Simulation summary

Measurements on ScS (Fm-3m) find a formation enthalpy of -413 kJ/mol (NaCl type, 298 K). Within PBEsol, rock-salt ScS in Fm-3m is found to have a formation energy from the elements of -2.0 eV/atom. GaCuNb4C2 in P-6m2, hexagonal was studied in r²SCAN, where its V_zz(Cu) equals -5.88 ×10²¹ V/m², its η of the EFG at Cu equals 0.00, its absolute value of eQV_zz/h at the copper nucleus equals 31.3 MHz, its highest Cu NQR frequency equals 15.7 MHz, its V_zz(Ga) equals -14.2 ×10²¹ V/m² and its η of the EFG at Ga equals 0.00. RuMg2Sc3 in P4/mmm, tetragonal was studied in r²SCAN, where its Sc 3d PDOS per atom integrated over occupied states equals 2.0, its Sc 3d-band center vs. E_F (occupied states) equals -1.46 eV, its Ru 4d PDOS per atom integrated over occupied states equals 7.5 and its Ru 4d-band center vs. E_F (occupied states) equals -2.22 eV. Within PBEsol, Cu4LiNb in F-43m, cubic is found to have a mean atomic volume of 13 Å³ per atom. Within r2SCAN+rVV10, C13H19AlCl2N2 in C2/c is found to have a first-neighbor distance r(H–C) of 1.08 Å, a first-neighbor distance r(N–C) of 1.34 Å, a closest C–C contact distance of 1.39 Å, a first-neighbor distance r(N–Al) of 1.89 Å and a first-neighbor distance r(Al–Cl) of 2.12 Å. Ag2TeO3 in P21/c, monoclinic was studied in r²SCAN (remark: without LO-TO splitting), where its highest Γ-point phonon frequency equals 701 cm-1. Within r²SCAN, Al4ZnCu7 in P-1, triclinic is found to have a first-neighbor distance r(Cu–Al) of 2.49 Å, a closest Cu–Cu contact distance of 2.50 Å and a first-neighbor distance r(Cu–Zn) of 2.54 Å. Pd7Fe2 in Fmmm, orthorhombic was studied in r²SCAN, where its shear modulus G equals 60.4 GPa, its Young's modulus of elasticity equals 163 GPa, its Poisson's ratio equals 0.35, its crystal density equals 10.9 g cm⁻³, its bulk modulus B equals 179 GPa and its universal anisotropy index (5G_V/G_R + K_V/K_R − 6) equals 1.3. Experiment gives CuScO2 (P63/mmc) a volume of 12.79 Å³/atom (250 K, diffraction). CuScO2 in C2/m was studied in LDA, where its mean atomic volume equals 12 Å³ per atom. Zn7CuBa2 in P-4m2, tetragonal was studied in r²SCAN, where its mean atoms-in-molecules (AIM) basin volume for Ba equals 26.8 Å^3, its mean atoms-in-molecules (AIM) basin volume for Cu equals 18.9 Å^3 and its mean atoms-in-molecules (AIM) basin volume for Zn equals 20.5 Å^3. double perovskite ReCdBa2O6 was studied in r²SCAN, where its formation energy from the elements equals -2.3 eV/atom. ZrBr2 in P-1, triclinic was studied in r2SCAN+rVV10 shifted to the HSE06 gap, where its computed onset–gap separation (E_onset − E_gap) equals 0.07 eV, its direct-transition absorption onset at α = 10 × 10⁴ cm⁻¹ equals 1.19 eV, its 589 nm absorption coefficient due to k-conserving transitions equals 4.3 per μm and its theoretical maximum power conversion efficiency of a 0.5 μm thick solar cell from direct absorption equals 30.0 %. Within r²SCAN, K8SrCaW4ReO20(AsO4) in P1 is found to have a mean atomic volume of 19 Å³ per atom. A Cd atom occupying a Cs lattice site (Cd_{Cs}) in CsNO2 in P3121, trigonal (chemical potentials set by the host's decomposition products) was studied in r2SCAN with HSE06 band edges (remark: further charges may be stable), where its formation energy at the VBM for charge state +1 equals 1.36 eV. Within r²SCAN, PtLi2F6 in P42/mnm, tetragonal (for T = 300 K) is found to have a median mean free path of heat carriers of 15 nm, a median heat-carrier speed of 2.2 km s⁻¹ and a median τ of heat-carrying phonons of 5.7 ps. NpBa2LiO6 in C2/m, monoclinic was studied in r²SCAN, where its mean atoms-in-molecules (AIM) basin volume for Li equals 3.2 Å^3, its mean atoms-in-molecules (AIM) basin volume for Ba equals 22.8 Å^3, its mean atoms-in-molecules (AIM) basin volume for Np equals 12.6 Å^3 and its mean atoms-in-molecules (AIM) basin volume for O equals 14.3 Å^3. Within LDA, InAlZnS2Te2 in C2, monoclinic (remark: doubtful) is found to have a hole conductivity effective mass (directional harmonic mean) of 0.319 m_0. PbCa2Rb3Br9 in P-3m1, trigonal was studied in r2SCAN+rVV10, where its CBM effective mass equals 0.74 m_0. Tl4RbI5 in Immm, orthorhombic was studied in r2SCAN+rVV10, where its effective mass of holes in the b direction equals 0.41 m_0, its hole effective mass along the a axis equals 0.66 m_0 and its hole mass parallel to the c-axis equals 3.8 m_0. Within PBEsol, SnCoDy in Pnma, orthorhombic is found to have a B_0 of 101 GPa. CaBe2Ge2-type Pt2SrAs2 was studied in r²SCAN, where its V_zz(Sr) equals -0.59 ×10²¹ V/m², its η of the EFG at Sr equals 0.00, its absolute value of eQV_zz/h at the strontium nucleus equals 4.37 MHz and its highest Sr NQR frequency equals 0.728 MHz. Within r2SCAN+SOC, TlK2Cl3 in Immm, orthorhombic is found to have a computed E_g (direct) of 3.932 eV. Cd2Si2AsP3 in C2 was studied in r²SCAN, where its C11 equals 130 GPa, its C12 equals 61.9 GPa, its C13 equals 42.2 GPa, its C22 equals 121 GPa, its C23 equals 58.1 GPa and its C33 equals 138 GPa. Within r²SCAN, Al2Cu4TiHf in P4/mmm, tetragonal is found to have an Al 3p PDOS per atom integrated over occupied states of 2.8 and an Al 3p-band center vs. E_F (occupied states) of -3.67 eV.